formula, space group, case, theory, remark, result, experiment
G-lanthanum disilicate, P21/c, -, r²SCAN+rVV10, -, volume 14.1 A^3/atom, La2Si2O7 (P-1): volume = 13.17 Å³/atom (diffraction)
osmium diboride (OsB2), P63/mmc, -, DFT-r2SCAN, -, phonon energy ħω below which 50% of the resistivity ρ(77 K) arises 16 meV, -
Sb2S2Se, R-3m, at 1 GPa, SevenNet-0+D3(BJ) (machine-learned potential), -, volume 23.5 A^3/atom, -
MnPdAs, Pnma, -, DFT-r2SCAN, -, volume 16.0 A^3/atom, -
C6H18N4O7S2, P-1, -, r²SCAN+rVV10, -, "2p-projected electron count per N site in the occupied bands 2.7; nitrogen 2p band centre (filled states only, valence band top at zero) -5.84 eV; 3p-projected electron count per S site in the occupied bands 1.4; sulfur 3p band centre (filled states only, valence band top at zero) -7.79 eV", -
Sr2ScAuO6, Fm-3m, -, DFT-PBEsol, doubtful, hole effective mass m_h* harmonically averaged over directions 2.120 m₀, -
IrAlSi6, R-3m, -, DFT-r2SCAN, -, crystallographic density D_x 4.33 g/cc; cohesive energy 5.06 eV per atom; N(E_F) 0.14 per eV per atom, -
NaMoSbO5, P21/c, "(120)-oriented surface, outermost layer O, subsurface O, Mo, Na, O, O and SbO", DFT-r2SCAN, -, "shift of the outer O atoms toward the vacuum, relative to the slab midplane -0.27 angstrom", -
SrGeSe3, P21/c, -, r²SCAN+rVV10, -, V_zz(Sr) 3.05 ×10²¹ V/m²; η of the EFG at Sr 0.43; Sr quadrupolar coupling constant C_Q (absolute value) 22.5 MHz; maximum strontium nuclear quadrupole resonance (NQR) frequency 3.69 MHz; V_zz(Ge) -5.82 ×10²¹ V/m²; η of the EFG at Ge 0.29, -
Ti2VO5, C2/c, "gap: HSE06, wavelength: 193, period: 100, width: 30, height: 300", "r²SCAN+U with the gap of HSE06, with independent particles", -, n_film(193 nm) 2.19; film k at 193 nm 1.17, -
Na4PtIn3O8, C2/m, -, DFT-r2SCAN, -, volume 12.3 A^3/atom, -
HoAs(100) on a Cu2CdSiSe4(010) substrate, -, -, r²SCAN+rVV10, this method failed a lab check: work of separation, ideal work of separation 0.56 J/m2, -
Pb2ZrTiO6, Cm, "neutral Pb vacancy (5-fold site), 40-atom cell", DFT-r2SCAN, -, theoretical max. energy gap near E_F 2.287 eV; theoretical HOMO-LUMO energy gap ΔE_HL 0.820 eV, -
KSnAs, P63mc, holes, r²SCAN with spin–orbit coupling, "The undoped crystal's own electrons and holes change the coefficient by 10 μV/K or more up to 10¹⁸ per cm³ at 900 K, and the second set's often at heavier doping and lower temperature too. Those values hang on the gap, and on giving electrons and holes the same relaxation time. r2SCAN usually makes a gap too narrow. HSE06 gives these bands a gap of 0.87 eV", "Seebeck coefficient (1e+18 cm⁻³ doping, 600 K) 536 μV/K; Seebeck coefficient (1e+19 cm⁻³ doping, 600 K) 341 μV/K; Seebeck coefficient (1e+20 cm⁻³ doping, 600 K) 160 μV/K", -
Fe2Pd2Au, C2/m, -, DFT-r2SCAN, -, Fe local moment 3.28 μB; Pd local moment 0.31 μB; Au local moment 0.07 μB, -
LiNbO3-type MgTiO3, R3c, "+2.25% uniaxial strain along [1-100], other dimensions held", DFT-PBEsol, -, "hole effective mass m_h* harmonically averaged over directions 1.982 m₀; strain energy 4.897 meV atom⁻¹; σ (uniaxial, tension positive) 6.715 GPa", -
double perovskite Sr2CoOsO6, I4/m, -, DFT-r2SCAN, -, D(E_F) with spin-orbit interaction 0.20 per eV per atom, -
Mg3ZrFe8, R3m, -, DFT-r2SCAN, -, ρλ product along the least favorable axis 17.1 ×10⁻¹⁶ Ω m²; transport spin polarization P_t 70 %, -
CoRh3, P-6m2, -, DFT-r2SCAN, -, bare intraband plasma frequency ħω_p 5.88 eV; minimum Drude plasma frequency over polarization directions 3.50 eV; energy of the lowest plasmon mode 9.15 eV; LSPR quality factor −ε′/ε″ (λ = 633 nm) 0.64; solar absorptivity of the opaque material 24 %; T_vis of a 10 nm film 11 %, -
Zr2TiNi2Pd2As4, Pm, -, DFT-r2SCAN, -, average QTAIM charge of Zr 1.64 e; average QTAIM charge of Ti 1.47 e; average QTAIM charge of Ni -0.09 e; average QTAIM charge of Pd -0.60 e; average QTAIM charge of As -0.84 e, -
triclinic HfZrO4(001) [baddeleyite (001)] on a TlF(100) substrate, -, -, r²SCAN+rVV10 with HSE06 band edges, -, valence band offset (HfZrO4 relative to TlF) -1.09 eV; conduction band offset (HfZrO4 relative to TlF) 0.78 eV, -
Ti2V2C3N, Cmmm, -, PET-MAD-S 1.6 (machine-learned potential), -, formation energy from the elements -1.00 eV per atom, -
Ca2PtP2, C2/m, -, DFT-r2SCAN, -, bare intraband plasma frequency ħω_p 2.99 eV; minimum Drude plasma frequency over polarization directions 0.99 eV; energy of the lowest plasmon mode 15.78 eV; solar absorptivity of the opaque material 59 %; T_vis of a 10 nm film 43 %; bandwidth of hyperbolic dispersion 0.50 eV, -
rhombohedral LaAlO3, R-3c, F on O's site next to interstitial H, DFT-HSE06, -, E_b for neutral pair from neutral constituents (energy cost of separating the pair) 2.94 eV, -
La2TiGe6, Fm-3m, -, DFT-r2SCAN, -, Ti–Ge nearest-neighbor distance 2.62 angstrom; La–Ge nearest-neighbor distance 3.23 angstrom, -
Sr(AsF6)(BF4), Pnma, -, DFT-r2SCAN, -, average Bader volume of Sr 16.3 Å3; average Bader volume of B 1.0 Å3; average Bader volume of As 5.0 Å3; average Bader volume of F 14.9 Å3, -
RbLiCeBr6, P-31c, -, r²SCAN+rVV10, -, Li–Br nearest-neighbor distance 2.74 angstrom; Ce–Br nearest-neighbor distance 2.79 angstrom; Rb–Br nearest-neighbor distance 3.36 angstrom, -
HfPt3S8, P-3m1, -, r²SCAN+D3(BJ), -, lowest zone-center optical phonon frequency (negative if imaginary) 21.55 1/cm, -
CsKSe, P42/mmc, -, DFT-HSE06, -, theoretical bandgap 2.39 eV, -
HoIrSi, Pnma, -, DFT-r2SCAN, -, R(450 nm) 41 %; R(550 nm) 41 %; R(633 nm) 41 %; R(650 nm) 42 %, -
ZnPd2In, P4/mmm, -, PBEsol+DMFT, -, maximum long-time d-shell magnetic moment in the paramagnetic phase 0.013 μB; max. d-shell μ_inst 0.618 μB; quasiparticle mass renormalisation 1.013, -
GeAs2O4, P21/c, "Cl on O's site, site 4e at 0.46 0.11 0.75", r²SCAN with HSE06 band edges, further charges may be stable, ZPL for capture of a valence-band hole (initial charge state -1) 2.03 eV; classical hole capture barrier (q = -1) 0.03 eV, -